Simulation summary

[r2SCAN+rVV10] CsSi (cesium monosilicide) [I-4, tetragonal]: crystal density = 3.38 g/cm^3, cohesive energy = 2.92 eV atom⁻¹
[r²SCAN] rubidium cobalt sulfide Rb5Co2S5 [P21/m, monoclinic]: atomic volume = 32.0 Å³ per atom
[HSE06] S8O (octasulfur monoxide) [P-1, triclinic]: calculated E_g (direct) = 3.01 eV
[Stillinger-Weber (force field)] wurtzite zinc selenide: atomic volume = 22.8 Å³ per atom [measured: volume 22.39 Å³/atom (diffraction)]
[r²SCAN] rhenium gallium germanide ReGaGe [I4mm, tetragonal]: formation energy = -0.04 eV atom⁻¹
[PBEsol] Nb2C (diniobium carbide) [P-3m1, trigonal]: ab-plane electron-phonon resistivity at 300 K = 35.37 micro-ohm cm, phonon contribution to the c-axis resistivity at 300 K = 33.55 micro-ohm cm, electron-phonon coupling constant λ = 0.397, electron mean free path (EMFP) at 300 K = 7.179 nm [measured: Nb2C (hcp, P63/mmc): resistivity 65 μΩ cm (298 K)]
[PBEsol] NaTaO3 (sodium tantalate) [R3c, rhombohedral]: formation energy = -2.70 eV atom⁻¹ [measured: NaTaO3 (orthorhombic perovskite, Pnma): formation enthalpy -1378 kJ/mol (powder, 298 K, oxide melt solution calorimetry with thermochemical cycle)]
[LDA] rhombohedral BaTiO3 [R3m], +3% uniaxial strain along [0001], other dimensions held: conduction-band effective mass = 1.06 mₑ [measured: unstrained BaTiO3 (P4mm): electron mass 6.5 m_e]